Task: estimate the r²SCAN result for Be2SeTe (space group P-4m2).
Answer: calculated least direct gap 2.29 eV and calculated band gap with spin-orbit coupling 2.04 eV

Task: estimate the HSE result for C10H20O3S2 (space group P-1).
Answer: calculated least direct gap 5.77 eV and calculated band gap with spin-orbit coupling 5.71 eV

Task: estimate the G₀W₀@PBE result for antimony selenide iodide (space group Pnma) (on the r2SCAN+rVV10 structure).
Answer: calculated least direct gap 2.09 eV

Task: estimate the HSE result for Ag2GeHgO4 (space group Fmm2).
Answer: calculated least direct gap 0.94 eV, calculated band gap with spin-orbit coupling 0.81 eV and calculated least direct gap with spin-orbit coupling 0.92 eV

Q: What does HSE give for Mg2VF6 (space group P42/mnm)?
A: The calculated least direct gap is 3.89 eV.

Task: estimate the HSE result for Cs3SnTe3 (space group C2/c).
Answer: calculated least direct gap 1.87 eV, calculated band gap with spin-orbit coupling 1.78 eV and calculated least direct gap with spin-orbit coupling 1.78 eV

Q: What does HSE give for In2MnO6Sn (space group R3)?
A: The calculated least direct gap is 1.66 eV and the calculated band gap with spin-orbit coupling is 1.66 eV.

Q: What does HSE give for GdRbS3Zn (space group Cmcm)?
A: The calculated least direct gap is 3.72 eV.

Task: estimate the HSE result for Ra(OH)2·H2O (space group P21/m).
Answer: calculated least direct gap 5.64 eV, calculated band gap with spin-orbit coupling 5.58 eV and calculated least direct gap with spin-orbit coupling 5.59 eV

Task: estimate the r²SCAN+rVV10 result for Ba3CeS6V (space group R-3c).
Answer: calculated least direct gap 0.09 eV

Q: What does HSE give for Cs2Mo3O10 (space group C2/c)?
A: The calculated least direct gap is 5.15 eV, the calculated band gap with spin-orbit coupling is 5.07 eV, the density is 3.93 g/cm³ and the energy above competing phases is -23 meV/atom.

Q: What does GW (G₀W₀@r²SCAN) give for MgNb4O10 (space group P1)?
A: The calculated least direct gap is 1.22 eV, the quasiparticle weight at valence top is 0.70, the quasiparticle weight at conduction bottom is 0.72, the calculated band gap with spin-orbit coupling is 1.18 eV and the calculated least direct gap with spin-orbit coupling is 1.21 eV.

Task: estimate the HSE result for Cs2MnSiS4 (space group Fddd).
Answer: calculated least direct gap 3.80 eV

Task: estimate the GW (G₀W₀@r²SCAN) result for InBF4 (space group Pnma).
Answer: calculated least direct gap 7.81 eV, quasiparticle weight at valence top 0.84, quasiparticle weight at conduction bottom 0.86, calculated band gap with spin-orbit coupling 7.77 eV and calculated least direct gap with spin-orbit coupling 7.79 eV

Task: estimate the r²SCAN+rVV10 result for AcAlBaSe4 (space group P21/m).
Answer: calculated least direct gap 2.06 eV and calculated band gap with spin-orbit coupling 1.81 eV

Q: What does HSE give for Fr4Se4Ti (space group I-42m)?
A: The calculated least direct gap is 3.08 eV, the calculated band gap with spin-orbit coupling is 2.95 eV and the calculated least direct gap with spin-orbit coupling is 2.95 eV.

Q: What does r²SCAN+rVV10 give for Y2Mg3P4 (space group P2/m)?
A: The calculated least direct gap is 0.36 eV.

Q: What does HSE give for β′-LZP?
A: The calculated least direct gap is 6.29 eV and the calculated band gap with spin-orbit coupling is 6.29 eV.

Task: estimate the HSE result for BiKO8Te2 (space group C2/c).
Answer: calculated least direct gap 3.61 eV, calculated band gap with spin-orbit coupling 3.12 eV and calculated least direct gap with spin-orbit coupling 3.47 eV

Task: estimate the B3LYP result for AlC2LiN4 (space group I-42d).
Answer: calculated least direct gap 6.15 eV, density 1.82 g/cm³ and energy above competing phases 43 meV/atom

Task: estimate the r²SCAN result for CsRb2PaO4 (space group C2/m).
Answer: calculated least direct gap 3.37 eV and calculated band gap with spin-orbit coupling 3.20 eV

In the lab, Rh2O3 (III, Pbca) shows a band gap of 1.2 eV.
Task: estimate the PBE0 result for Rh2O3 (space group R-3c) (on the r2SCAN structure).
Answer: calculated least direct gap 3.48 eV

Task: estimate the GW (G₀W₀@r²SCAN) result for In2PSb (space group I-42d).
Answer: calculated least direct gap 0.72 eV, quasiparticle weight at valence top 0.74, quasiparticle weight at conduction bottom 0.76, calculated band gap with spin-orbit coupling 0.62 eV and calculated least direct gap with spin-orbit coupling 0.62 eV

Q: What does HSE give for SrHf4N6 (space group Cmcm)?
A: The calculated least direct gap is 1.35 eV.

Experimentally, BiO3Rh (Pnma) has a band gap of 1.3 eV (powder, diffuse reflectance).
Q: What does HSE give for BiO3Rh (space group Cmcm)?
A: The calculated least direct gap is 2.32 eV, the calculated band gap with spin-orbit coupling is 1.90 eV and the calculated least direct gap with spin-orbit coupling is 2.28 eV.

Q: What does HSE give for O2RbSc (space group P63/mmc)?
A: The calculated least direct gap is 5.57 eV and the calculated band gap with spin-orbit coupling is 5.08 eV.

Task: estimate the r²SCAN result for AgTa2F11 (space group Ibam).
Answer: calculated least direct gap 3.28 eV and calculated band gap with spin-orbit coupling 2.98 eV

Task: estimate the r²SCAN+rVV10 result for Hg2MgSSe2 (space group Cmc21).
Answer: calculated least direct gap 0.76 eV and calculated band gap with spin-orbit coupling 0.71 eV

Task: estimate the PBE0 result for neodymium orthoarsenate (space group P21/c) (remark: 4f levels left out).
Answer: calculated least direct gap 7.10 eV

Q: What does HSE give for FeOsO4 (space group P2/c)?
A: The calculated least direct gap is 2.19 eV.

Task: estimate the HSE result for manganese disulphide (space group P-3m1).
Answer: calculated least direct gap 1.04 eV

As measured, B4C (R-3m) has a band gap of 2.09 eV (optical measurements).
Q: What does G₀W₀@HSE06 give for rhombohedral tetraboron carbide (on the r2SCAN structure)?
A: The calculated least direct gap is 2.88 eV.